Q: What does DFT-r2SCAN give for Ga on Hf's site next to Mg on Hf's site in HfZrO4 (Pc) (an ordered alloy) (remark: the host may rearrange around Ga_Hf–Mg_Hf(+1); the host may rearrange around Ga_Hf–Mg_Hf(0))?
A: The transition level above valence band (+1/0) is -0.05 eV.

Task: estimate the vdW-DF3-opt2 result for BSe (R-3m) (remark: doubtful: it includes the strain energy of another functional's geometry).
Answer: energy of formation -0.2 eV per atom

Task: estimate the DFT-PBEsol result for AgCsMgTe<sub>2</sub> (I-4m2).
Answer: energy of formation -0.8 eV per atom

Q: What does r2SCAN+rVV10 give for CrCsP<sub>2</sub>S<sub>3</sub>Se<sub>4</sub> (C2)?
A: The mean Bader basin volume (Cs) is 37.6 Å³, the mean Bader basin volume (Cr) is 10.5 Å³, the mean Bader basin volume (P) is 12.8 Å³, the mean Bader basin volume (Se) is 32.7 Å³ and the mean Bader basin volume (S) is 28.9 Å³.

Task: estimate the r2SCAN+U result for Li3FeV(PO4)2F2 (P-1).
Answer: hole mass (at 19° from [10−1]) 46 m_e

Q: What does DFT-r2SCAN give for Fe<sub>4</sub>Pd<sub>5</sub>Pt (P4/mmm)?
A: The interband ε2 (0.5 eV) is 67, the interband ε2 (0.75 eV) is 34, the interband ε2 (1 eV) is 30, the interband ε2 (1.25 eV) is 30, the interband ε2 (1.5 eV) is 29 and the interband ε2 (2 eV) is 22.

Q: What does r2SCAN+U give for NiO<sub>6</sub>Ta<sub>2</sub> (P321) (temperature: 300 K)?
A: The frequency below which heat is carried (50%) is 54 cm-1 and the frequency below which heat is carried (90%) is 137 cm-1.

Task: estimate the r2SCAN+rVV10 result for BiKMg (P4/nmm).
Answer: energy above hull 0.0 meV/atom, cohesive energy 2.38 eV/atom, density 4.57 g/cm³ and formation energy with spin-orbit coupling -0.599 eV/atom

Task: estimate the rev-vdW-DF2 result for Ta4Ru (I4/m).
Answer: computed band gap 0.0 eV

Q: What does DFT (LDA) give for a neutral Se vacancy defect (site 4 of 4) in pseudo-hollandite Cr<sub>5</sub>Se<sub>8</sub>Tl (relative to the pure elements, supercell of 28 atoms) (remark: doubtful: it includes the strain energy of another functional's geometry)?
A: The defect formation energy is 2.4 eV.

Q: What does DFT-r2SCAN give for HgTe (F-43m)?
A: The volume is 35 Å³ per atom.
In experiments on it, the volume is 33.70 Å³/atom (diffraction).

Q: What does DFT-r2SCAN give for B<sub>2</sub>C<sub>2</sub>Mo<sub>3</sub>Zr (Amm2)?
A: The band centre from the Fermi level (filled shells, C 2p) is -4.31 eV.

Task: estimate the DFT-PBEsol result for Br<sub>3</sub>InTl (R3).
Answer: computed widest gap near the Fermi level 1.069 eV and computed gap between filled and empty levels 1.069 eV

Q: What does r2SCAN with HSE06 band edges give for a Si vacancy defect in α-Al<sub>4</sub>C<sub>4</sub>Si (at the chemical potential limit most favorable to the defect)?
A: The formation energy with Fermi level at valence band top (charge +2) is 3.24 eV, the formation energy with Fermi level at valence band top (charge +1) is 4.33 eV, the formation energy with Fermi level at valence band top (charge -1) is 7.31 eV, the formation energy with Fermi level at valence band top (charge -3) is 9.54 eV and the formation energy with Fermi level at valence band top (charge -4) is 11.27 eV.

Task: estimate the r2SCAN+U result for Br<sub>4</sub>Cl<sub>2</sub>Cs<sub>2</sub>Np (C2/m).
Answer: energy above hull 7 meV/atom and density 4.48 g/cm³

Q: What does DFT-r2SCAN give for Au<sub>6</sub>Pd<sub>2</sub>Y (C2/m)?
A: The reflectance (450 nm) is 49 %, the reflectance (550 nm) is 53 %, the reflectance (633 nm) is 57 % and the reflectance (650 nm) is 58 %.